DFT results

formula, space group, case, functional, remark, result, lab value
Rb2CuVS4, Fddd, at 300 K, r2SCAN+rVV10, -, median speed (heat carriers along the worst direction) 1.2 km/s; median lifetime (heat carriers along the worst direction) 12 ps, -
monoclinic V₆MoGe₂, "C2/m, no. 12", -, r²SCAN, "metallic, and in good metals electrons carry most of the heat", bulk over shear modulus 2.28; longitudinal sound speed 6.57 km/s; transverse sound speed 3.45 km/s; mean sound speed 3.86 km/s; Debye temperature 481 K; minimum lattice thermal conductivity 1.3 W/(m K), -
LiTa₀.₃₇₅Nb₀.₆₂₅O₃, "R3c, no. 161", disordered solid solution, r²SCAN, -, mean nearest neighbour distances (Nb–O) 2.00 Å; mean nearest neighbour distances (Ta–O) 2.00 Å, -
GaSn2Ge, I-42d, -, r²SCAN, -, volume 29.0 Å³/atom, -
orthorhombic LaErS₃, "Pnma, no. 62", -, HSE06, 4f levels left out, theoretical least direct gap 1.62 eV, band gap = 1.6 eV (diffuse reflectance)
cubic Pb₂Tb₂O₇, "Fd3̄m, no. 227", -, r²SCAN, -, distance to the next valence band 0.00 eV, -
amorphous Ga95Zn5 oxide, -, -, r2SCAN with HSE06's shift, a learned potential made the glass, refractive index at 633 nm 1.897, -
LiYO2, P4/nmm, on the lattice of LiBiO2, TPSS, doubtful, hole mass (harmonic mean over directions) 3.042 m_e, -
tetragonal Y₂Sb, "P4/nmm, no. 129", -, HSE06, -, lowest optical phonon at the zone centre (negative if imaginary) 80.53 cm⁻¹, -
CsFe2As2, I4/mmm, -, r²SCAN, -, shear modulus 25 GPa; Young's modulus 60 GPa, -
Bi2CuSbO6, P21/c, Cu on Bi's site, r2SCAN with HSE06 band edges, further charges may be stable, unpaired electrons (charge 0) 0.00; unpaired electrons (charge -1) 1; unpaired electrons (charge -2) 0.00; unpaired electrons (charge -4) 0.00, -
tetragonal SrTiN₂(001)/tetragonal TaBO₄(110) junction, -, -, r2SCAN+rVV10, -, work of separation 0.64 J/m²; shortest distance across 2.65 Å; interface dipole -2.61 eV, -
Sc4GeSeS2, P2/m, -, r²SCAN, -, permittivity at 633 nm (ε1) 4.5; permittivity at 633 nm (ε2) 9.2, -
orthorhombic RbCeZnTe₃, "Cmcm, no. 63", -, r2SCAN+rVV10, -, mean electron effective mass 17.00 m_e, -
tetragonal Ni₂RhIr, "I4̄m2, no. 119", -, r²SCAN, -, net magnetic moment 0.00 μB/atom, -
Nb4MoRh5, Pmmm, -, r²SCAN, -, bulk modulus 245 GPa, -